DFT results

[TASK] CdHg2Zn3Te6 [Pmm2, no. 25]: hole conductivity effective mass (directional harmonic mean) = 0.208 mₑ
[DFT-LDA] CaPbSeO6 [P312, no. 149]: hole conductivity effective mass (directional harmonic mean) = 4.078 mₑ, isotropic shear modulus μ (Hill approximation) = 51.99 GPa, modulus of elasticity (Hill average) = 134.3 GPa, elastic stiffness constant C11 = 236.8 GPa, elastic stiffness constant C12 = 119.8 GPa
[HSE06+D3] C5FeO5 [C2/c, no. 15], biaxially strained by +1.2% in the (100) plane (remark: doubtful): hole conductivity effective mass (directional harmonic mean) = 6.859 mₑ
[LMBJ] NaIrSSe [R3m]: hole conductivity effective mass (directional harmonic mean) = 1.128 mₑ
[DFT (PBEsol)] ordered LuGaSi0.5Ge1.5O7 [C2/m, no. 12]: hole conductivity effective mass (directional harmonic mean) = 1.411 mₑ, isotropic shear modulus μ (Hill approximation) = 70.91 GPa, modulus of elasticity (Hill average) = 192.2 GPa, max. Γ phonon freq. (computed cell) = 861.0 1/cm, Poisson's ratio (Hill) = 0.355, polycrystalline P-wave velocity = 6.595 km/s
[r²SCAN+D3(BJ)] Li2BiSbO4 [P2/m, no. 10]: hole conductivity effective mass (directional harmonic mean) = 1.110 mₑ
[DFT (PBEsol)] Li4NCl [R-3m, no. 166], biaxially strained by +0.5% in the (0001) plane (remark: doubtful): hole conductivity effective mass (directional harmonic mean) = 0.965 mₑ
[HSE06+D3] C10H14O4Pt [P-1, no. 2], biaxially strained by -2.4% in the (001) plane (remark: doubtful): hole conductivity effective mass (directional harmonic mean) = 1.870 mₑ
[DFT-LDA] Sb6S4Te5 [C2/m, no. 12]: hole conductivity effective mass (directional harmonic mean) = 0.432 mₑ
[DFT-LDA] CH6BF4N3 [R3m, no. 160], at 4 gigapascals: hole conductivity effective mass (directional harmonic mean) = 2.787 mₑ
[r2SCAN meta-GGA] ordered In0.125Sc0.875N [R-3m, no. 166]: hole conductivity effective mass (directional harmonic mean) = 0.389 mₑ
[N12] Bi2O2Se [I4/mmm]: hole conductivity effective mass (directional harmonic mean) = 0.520 mₑ, median ħω of optical transitions = 3.677 eV; vs measured: hole mass = 2.41 m_e (single crystal, longitudinal, ARPES)
[HSE12] GdTaO4 (gadolinium tantalate) [I41/a, no. 88]: hole conductivity effective mass (directional harmonic mean) = 1.901 mₑ, maximum spin magnetic moment on a single atom = 6.954 μ_B
[HSE06 hybrid DFT] SrVO2 [C2/m, no. 12] (remark: doubtful): hole conductivity effective mass (directional harmonic mean) = 3.154 mₑ
[r²SCAN+D3(BJ)] C8H9NOS [P-1, no. 2], at 4.5 gigapascals: hole conductivity effective mass (directional harmonic mean) = 1.810 mₑ
[r2SCAN meta-GGA] MgV2O5 [Cmcm] (remark: doubtful): hole conductivity effective mass (directional harmonic mean) = 5.492 mₑ